{"formula": "AgNCO", "sg": "#11", "case": "[100] axis strained uniaxially by -4.5%", "xc": "HSE06+D3", "lowest zone-center optical phonon frequency (negative if imaginary) [cm⁻¹]": 40.68}
{"formula": "ordered In₁.₈₇₅Al₀.₁₂₅TeS₂", "sg": "#8", "xc": "HSEsol", "volume [A^3/atom]": 30.7}
{"formula": "Bi(NO3)(SeO3)", "sg": "C2/c", "xc": "r2SCAN+rVV10", "theoretical band gap [eV]": 3.43}
{"formula": "AlSe", "sg": "P63mc", "xc": "r2SCAN+rVV10", "Al-projected mean phonon frequency [cm⁻¹]": 291, "Se-projected mean phonon frequency [cm⁻¹]": 144}
{"formula": "La₂ZrPt₄Ge₃", "sg": "#115", "xc": "r²SCAN", "density of electronic states at εF [per eV per atom]": 0.62}
{"formula": "barium molybdate(VI) (BaMoO₄)", "sg": "#141", "case": "(101) surface plane, outermost layer O, subsurface Mo, O and 2 O, from the bulk band edges", "xc": "r²SCAN", "VBM depth below vacuum [eV]": 9.00}
{"formula": "germanium disulphide (GeS₂)", "sg": "#137", "case": "In at the Ge position, 1/18 substitution", "xc": "r2SCAN+rVV10", "remark": "doubtful", "total spin magnetic moment of the cell [Bohr magnetons]": 1}
{"formula": "ordered Cd₀.₂₅Hg₀.₇₅Se₀.₂₅Te₀.₇₅", "sg": "#160", "xc": "B3PW91", "theoretical direct band gap [eV]": 0.499}
{"formula": "anti-CdCl2-type yttrium hypocarbide", "experiment": "volume 22.71 Å³/atom (diffraction)", "xc": "PET-OMAD-S (machine-learned potential)", "volume [A^3/atom]": 22.2}
{"formula": "CaMgTe₂", "sg": "#166", "case": "p-type transport", "xc": "r2SCAN with spin–orbit coupling", "S (900 K, doping 1e+18 cm⁻³) [μV/K]": 630, "S (900 K, doping 1e+19 cm⁻³) [μV/K]": 432, "S (900 K, doping 1e+20 cm⁻³) [μV/K]": 242, "S (900 K, doping 1e+21 cm⁻³) [μV/K]": 88}
{"formula": "Li₂CaUF₈", "sg": "#82", "xc": "r2SCAN+U", "saturation magnetisation μ_0M_s [T]": 0.16}
{"formula": "AuInS", "sg": "#14", "xc": "r²SCAN", "hole Fröhlich parameter αh": 0.515, "binding energy of the hole polaron [meV]": 12, "hole-polaron mass m_pol [mₑ]": 0.44, "mean energy of the longitudinal polar phonons [meV]": 25}
{"formula": "TiCu2P2", "sg": "P63/mmc", "xc": "HSE", "maximum absolute site-projected moment within Ti spheres [Bohr magnetons]": 0.26}
{"formula": "tin dibromide (SnBr₂)", "sg": "#12", "case": "[100] axis strained uniaxially by +1.5%", "xc": "r2SCAN+rVV10", "remark": "without LO-TO splitting", "highest optical phonon frequency at Γ [cm⁻¹]": 165}
{"formula": "V₅W₁₅Mo₂SnBi", "sg": "#107", "xc": "r²SCAN", "volume [A^3/atom]": 16.3}
{"formula": "Pb₂MgO₂Cl₂", "sg": "#12", "xc": "r2SCAN+rVV10", "ΔE_hull [meV atom⁻¹]": 50, "atomization energy per atom [eV/atom]": 4.18, "mass density [g/cm³]": 6.40, "SOC-corrected formation energy [eV/atom]": -1.768}
{"formula": "VMoCo₆", "sg": "#123", "xc": "r²SCAN", "ρλ along the worst axis [×10⁻¹⁶ Ω m²]": 17.9, "transport spin polarisation [%]": -37}
{"formula": "elemental manganese (Mn)", "sg": "#63", "experiment": "Mn (I-43m): bulk modulus 124 GPa (compressibility)", "xc": "r²SCAN", "bulk modulus B0 [GPa]": 71}
{"formula": "Zr₃Co", "sg": "#62", "xc": "r²SCAN", "EFG tensor eigenvalue Vzz for Co [×10²¹ V/m²]": 7.78, "η of the EFG at Co": 0.26, "absolute value of the nuclear quadrupole coupling constant of cobalt [MHz]": 79.0, "highest ν_NQR(Co) [MHz]": 16.8}
{"formula": "AlCrW₂O₈", "sg": "#13", "xc": "r2SCAN+U", "Al RMS displacement per axis at 298 K [Å]": 0.061, "Cr RMS displacement per axis at 298 K [Å]": 0.054, "W RMS displacement per axis at 298 K [Å]": 0.051, "O RMS displacement per axis at 298 K [Å]": 0.067}
{"formula": "BaNbRhAs₂", "sg": "#119", "xc": "r²SCAN", "absolute value of the nuclear quadrupole coupling constant of niobium [MHz]": 55.3, "highest ν_NQR(Nb) [MHz]": 9.22, "EFG tensor eigenvalue Vzz for Rh [×10²¹ V/m²]": 6.73, "η of the EFG at Rh": 0.00, "EFG tensor eigenvalue Vzz for As [×10²¹ V/m²]": 9.05, "η of the EFG at As": 0.55}
{"formula": "RbLiZrF₆", "sg": "#163", "xc": "r²SCAN", "shortest Zr–F distance [Å]": 2.02, "shortest Li–F distance [Å]": 2.04, "shortest Rb–F distance [Å]": 2.82}
{"formula": "ordered In₀.₅Al₀.₅PSe₄", "sg": "#16", "xc": "r2SCAN+rVV10", "∂Eg/∂p [meV/GPa]": 32.1, "theoretical V(dE_g/dV) [eV]": -0.34, "theoretical rate of change of the minimum vertical gap with the natural logarithm of volume [eV]": 0.40, "bulk modulus [GPa]": 10.7}
{"formula": "LaSi2NbO8", "sg": "I-4m2", "xc": "GGA-PBEsol", "static k value": 17.2}